Task: estimate the r2SCAN meta-GGA result for tetragonal ZnIrMnTa (I4̄m2).
Answer: electric field gradient V_zz at Ta -2.85 ×10²¹ V/m², Ta quadrupolar coupling constant C_Q (absolute value) 219 MHz, highest-frequency Ta NQR line 46.0 MHz and η_Q(Mn) 0.00

Q: What does r2SCAN meta-GGA give for orthorhombic Pd₅NbZr₆ (Immm)?
A: The interband ε_2 at 3 eV is 11 and the interband ε_2 at 5 eV is 10.

Task: estimate the r2SCAN meta-GGA result for La2TiRh3As4 (P-4m2).
Answer: interband ε_2 at 0.5 eV 45, interband ε_2 at 0.75 eV 31, interband ε_2 at 1 eV 21, interband ε_2 at 1.25 eV 18, interband ε_2 at 1.5 eV 20 and interband ε_2 at 2 eV 17

Task: estimate the r2SCAN+rVV10 result for Hg2SO4 (P2/c).
Answer: incompressibility 49 GPa

Q: What does PBEsol+D3(BJ) give for a freestanding sheet of AlGaSeS (bilayer, one layer rotated by 180°, Se directly above S)?
A: The binding energy per unit area between the two layers is 0.294 J m-2.

Task: estimate the r2SCAN+rVV10 result for monoclinic Pu₂ThRb₃Se₆ (C2/m).
Answer: m(Th) 0.06 μB and m(Pu) 5.14 μB

Q: What does r2SCAN+rVV10 give for tetragonal LaTlCs₂O₄ (I4̄)?
A: The electric field gradient V_zz at O is 8.97 ×10²¹ V/m², the η_Q(O) is 0.31, the O quadrupolar coupling constant C_Q (absolute value) is 5.55 MHz and the highest-frequency O NQR line is 1.64 MHz.

Task: estimate the r2SCAN+U result for tetragonal MgFeSe₂O₈ (I4̄m2).
Answer: hole effective mass m_h* in the (001) plane 36 m_0 and hole mass parallel to the c-axis 40 m_0

Q: What does r2SCAN meta-GGA give for cubic Rh₆Ti₂B (Fm3̄m)?
A: The average on-site harmonic force constant for titanium is 101 N/m, the average on-site harmonic force constant for rhodium is 222 N/m and the average on-site harmonic force constant for boron is 267 N/m.

Task: estimate the r2SCAN meta-GGA result for tetragonal InZn₂AuLa (I4̄m2).
Answer: C_abs/V of a small sphere in water (400–700 nm) 22 μm²/μm³ and C_abs/V of a small sphere in water (700–1350 nm) 6.8 μm²/μm³

Q: What does SG4 give for chalcopyrite SnZnP₂ (I4̄2d) (+1% (110) biaxial strain)?
A: The computed bandgap is 0.73 eV.
In the lab, unstrained SnZnP2 (I-42d) shows a band gap of 1.62 eV.

Q: What does r2SCAN+D3(BJ) give for triclinic C₁₄H₁₀Al₂Cl₄O₄ (P1̄)?
A: The unit cell dimension a is 7.211 angstrom, the b is 8.513 angstrom, the lattice parameter c is 8.677 angstrom, the mass per unit volume is 1.640 g/cc and the average nearest-neighbor distance ⟨d_NN⟩ is 1.294 angstrom.
Experimentally, C14H10Al2Cl4O4 (P-1) has a = 7.189, b = 8.683, c = 8.918 Å (100 K, X-ray diffraction, on the paper's own axes).

Q: What does r2SCAN meta-GGA give for orthorhombic Ce₂Li₂Ge₃ (Cmcm)?
A: The volume is 21.0 Å³ per atom.
Measurements on Ce2Li2Ge3 (Cmcm) find a volume of 20.88 Å³/atom (200 K, diffraction).

Q: What does r2SCAN+rVV10 give for orthorhombic C₃H₅KN₂O₅ (Pnnm)?
A: The mean phonon frequency ⟨ω⟩ for K atoms is 139 cm⁻¹, the mean phonon frequency ⟨ω⟩ for C atoms is 967 cm⁻¹, the mean phonon frequency ⟨ω⟩ for O atoms is 459 cm⁻¹, the mean phonon frequency ⟨ω⟩ for N atoms is 707 cm⁻¹ and the mean phonon frequency ⟨ω⟩ for H atoms is 1714 cm⁻¹.

Q: What does DFT (PBEsol) give for cubic Pa₃Ge (Pm3̄m)?
A: The net magnetization is 0.00 μ_B/atom.

Task: estimate the DFT (PBEsol) result for MgCdO2 (R3m).
Answer: G_Hill 28.39 GPa, VRH Young's modulus 78.29 GPa, energy per atom referenced to the R3̄m structure 82.16 meV atom⁻¹, Poisson's ratio (Hill) 0.379 and v_L (polycrystal) 5.376 km/s

Task: estimate the r2SCAN meta-GGA result for rhombohedral Ti₃Sb₂P₆O₂₄ (R3).
Answer: Ti 3d orbital occupancy per atom 1.9, band center ε_3d − E_VBM of occupied Ti states -4.26 eV, Sb 5s orbital occupancy per atom 1.7, band center ε_5s − E_VBM of occupied Sb states -6.13 eV, Sb 5p orbital occupancy per atom 1.4 and band center ε_5p − E_VBM of occupied Sb states -4.30 eV

Task: estimate the r2SCAN+rVV10 result for tetragonal Fe₂HgS₂ (I4/mmm).
Answer: electron effective mass m* 2.00 m_0

Q: What does r2SCAN+U give for orthorhombic Al₂MnAsO₈ (Cmmm)?
A: The electronic density of states at the Fermi level N(E_F) is 0.26 per eV per atom.

Q: What does r2SCAN+rVV10 shifted to the HSE06 gap give for tetragonal PtK₂Cl₆ (I4/m)?
A: The optical absorption edge at 1 μm⁻¹ (direct transitions only) is 3.51 eV, the computed onset energy in excess of the band gap E_g is 0.43 eV, the optical absorption edge at 10 μm⁻¹ (direct transitions only) is 4.02 eV, the α at 589 nm (direct transitions only) is 0.00 per μm and the ideal solar cell efficiency η (thickness L = 0.5 μm, direct absorption) is 1.5 %.

Task: estimate the r2SCAN+U result for monoclinic CoBaF₄ (Cc).
Answer: DOS effective mass m_d* of the conduction band 48 m_0, 300 K effective density of conduction-band states N_C 8.2e+21 cm^-3, CB1–CB2 separation within the CBM spin channel 0.00 eV, density of states effective mass of holes 24 m_0, effective density of states in the valence band at 300 K 3e+21 cm^-3 and splitting between the top valence band and the next same-spin band 0.00 eV

Q: What does r2SCAN meta-GGA give for Na5As3 (P4/mmm)?
A: The lowest of the three principal plasma energies is 0.35 eV, the intermediate principal plasma energy normalized to the largest is 1, the flat-surface absorptance averaged over the solar spectrum is 37 %, the light transmittance τ_v of a layer of thickness 10 nm under daylight illumination is 76 %, the plasmonic quality factor −ε_1/ε_2 at 555 nm is 0.10 and the reflectance at 555 nm is 63 %.

Q: What does r2SCAN meta-GGA give for triclinic LaSe₂F (P1̄)?
A: The Frohlich constant for electrons is 1.74, the electron polaron stabilization energy is 48 meV, the polaron-renormalized electron effective mass is 0.82 m_0, the hole Fröhlich coupling constant is 2.32, the polaron binding energy E_p (holes) is 64 meV and the hole-polaron mass m_pol is 2.3 m_0.

Task: estimate the r2SCAN with HSE06 band edges result for the point defect N_O in orthorhombic BiSrO₂Br (Cmcm).
Answer: no. of unpaired e⁻ (charge +3) 2, no. of unpaired e⁻ (charge +2) 1, no. of unpaired e⁻ (charge +1) 0.00, no. of unpaired e⁻ (charge 0) 1 and no. of unpaired e⁻ (charge -1) 0.00